First-principles data

beta-HgS [F-43m] by HSE06 => calculated Eg^dir 0.39 eV, bandgap calculated with spin–orbit coupling (SOC) 0.34 eV, calculated minimum direct band gap with spin-orbit coupling 0.34 eV; vs measured: HgS (F-43m): optical gap 0.54 eV (film, absorption edge from transmission and reflection)
monoclinic CsBeTiTe3 [P21/m] by HSE06 => calculated Eg^dir 0.86 eV
triclinic C10H14LiN5O3 [P-1] by HSE06 => calculated Eg^dir 5.05 eV, bandgap calculated with spin–orbit coupling (SOC) 5.05 eV
K2Zn(SO4)2 [P21/c] by HSE06 => calculated Eg^dir 6.76 eV, bandgap calculated with spin–orbit coupling (SOC) 6.68 eV
Zr2TiPd4Sb4 [I-42m] by HSE06 => calculated Eg^dir 1.16 eV, bandgap calculated with spin–orbit coupling (SOC) 0.78 eV, calculated minimum direct band gap with spin-orbit coupling 1.12 eV
orthorhombic CsBiCdTe3 [Cmcm] by r2SCAN+rVV10 => calculated Eg^dir 1.24 eV, bandgap calculated with spin–orbit coupling (SOC) 0.53 eV
tetragonal SrHBr [P4/nmm] by HSE06 => calculated Eg^dir 4.79 eV, bandgap calculated with spin–orbit coupling (SOC) 4.76 eV
monoclinic Ra3Al3N5 [C2/c] by HSE06 => calculated Eg^dir 2.32 eV
cubic In2Ti2O7 [Fd-3m] by HSE06 => calculated Eg^dir 2.28 eV, bandgap calculated with spin–orbit coupling (SOC) 2.06 eV, mass per unit volume 5.96 g/cm3, energy relative to the most stable decomposition products 126 meV/atom
benitoite-type BaSi4O9 by HSE06 => calculated Eg^dir 6.40 eV
tetragonal ordered Hg0.5Cd0.5Te [P-4m2] by HSE06 => calculated Eg^dir 0.72 eV
monoclinic ErYCl3 [C2/m] by HSE06 (remark: 4f levels left out) => calculated Eg^dir 1.38 eV
monoclinic Au2P2S6 [C2/c] by LAK => calculated Eg^dir 1.56 eV, bandgap calculated with spin–orbit coupling (SOC) 1.48 eV
monoclinic KGaNpO5 [C2/c] by HSE06 => calculated Eg^dir 3.60 eV
K2NaCl3 [P-3m1] by HSE06 => calculated Eg^dir 6.54 eV
monoclinic Li2MnSiO4(CO3) [P21/m] by r2SCAN+U => calculated Eg^dir 2.34 eV